rhombohedral Ti3CrN4 in R-3m was studied in SevenNet-0 (machine-learned potential), where its volume equals 10 Å^3/atom.
When C10H6I2 (Cc) is measured, the volume is 13.68 Å³/atom (100 K, diffraction). C10H6I2 in Cc was studied in r2SCAN+rVV10, where its volume equals 13 Å^3/atom.